Simulation summary

monoclinic PdSe2 [C2/c], (001) surface plane, outermost layer Se, subsurface Pd by DFT-r2SCAN → E_vac − EF 5.2 eV [measured: PdSe2 (puckered pentagonal layered, Pbca): work function 4.88 eV (film, 20 layers, Kelvin probe force microscopy)]
monoclinic In3Se2S2 [C2/m], (110) surface plane, film thickness 3.7 Å by DFT-r2SCAN → E_vac − EF 5.3 eV